Task: estimate the DFT-r2SCAN result for the hafnium gallium nitride Hf3GaN (space group Cmcm).
Answer: shear modulus 105 GPa, Young's modulus 261 GPa, Poisson ratio 0.24, density 12.6 g/cm³, hydrostatic bulk modulus 169 GPa and universal anisotropy index 0.39

Task: estimate the r2SCAN shifted to the HSE06 gap result for AsIn3Na4S8 (space group R-3m).
Answer: refractive index at 589 nm (across c) 2.89 and refractive index at 589 nm (along c) 2.62

Task: estimate the r2SCAN+rVV10 result for the Sr-terminated strontium hafnate (101)–chromium (110) interface (remark: this method failed a lab check: a work of adhesion's change between two substrates).
Answer: work of separation 1.75 J/m², work of adhesion (at most twice the metal's surface energy) 1.75 J/m² and contact angle 116 degrees

Task: estimate the DFT-r2SCAN result for the francium iridium fluoride FrIrF6 (space group C2/m).
Answer: electrons per atom (filled shells, Ir 5d) 6.0, band centre from the valence band top (filled shells, Ir 5d) -4.87 eV, electrons per atom (filled shells, F 2p) 5.5 and band centre from the valence band top (filled shells, F 2p) -4.26 eV

Task: estimate the DFT-r2SCAN result for a B dopant on a Si site adjacent to a B dopant on a Si site (B_Si–B_Si) in 3C-CSi.
Answer: lowest energy found relative to the nearest pair (charge -2, 4.36 Å apart) -0.20 eV

Q: What does DFT-r2SCAN give for the Sc-Zn-In compound ScZnIn (space group Imm2)?
A: The states at the Fermi level is 0.49 per eV per atom.

Task: estimate the HSE06 + spin-orbit coupling result for CoPSb (space group P21/c).
Answer: undoped conductivity over relaxation time (third, 300 K) 0.0047 ×10¹⁸ per Ω m s, undoped conductivity over relaxation time (third, 600 K) 0.26 ×10¹⁸ per Ω m s and undoped conductivity over relaxation time (third, 900 K) 1.5 ×10¹⁸ per Ω m s

Q: What does DD-RSH-CAM give for a Zr dopant on a Nd site (Zr_Nd) in sodium neodymium titanium oxide NaNdTiO4 (space group P4/nmm) (remark: further charges may be stable; The perfect crystal gains by a distortion that a defect or a carrier set off in another calculation, so it is probably unstable at 0 K, and these numbers are for the undistorted form; 4f levels left out)?
A: The transition level above valence band (+1/0) is 5.25 eV.

Q: What does HSE06+D3 give for the tungsten molybdenum selenide WMoSe4 (space group P-6m2)?
A: The calculated band gap is 1.27 eV.
Measurements on Mo0.5W0.5Se2 (monolayer, P63/mmc) find an optical gap of 1.63 eV (monolayer, 12 K, photoluminescence).

Q: What does r2SCAN + spin-orbit coupling give for conduction electrons in C6F5OTl (space group P-1)?
A: The highest power factor over relaxation time (300 K) is 3.5 ×10¹⁰ W/(m K² s), the highest power factor over relaxation time (600 K) is 9.5 ×10¹⁰ W/(m K² s) and the highest power factor over relaxation time (900 K) is 16 ×10¹⁰ W/(m K² s).

Task: estimate the SevenNet-l3i5 (machine-learned potential) result for the magnesium gallium bismuth oxide Mg2GaBiO6 (space group R3).
Answer: bulk modulus 143 GPa

Task: estimate the DFT-r2SCAN result for Sr3Cu2Si3 (space group Cmcm).
Answer: interband ε2 (3 eV) 8.6 and interband ε2 (5 eV) 6.0